Measured properties

CdCuF4 (I4/mcm, 24 atoms per cell, 293 K, diffraction) by measurement -> unit cell volume 293 Å³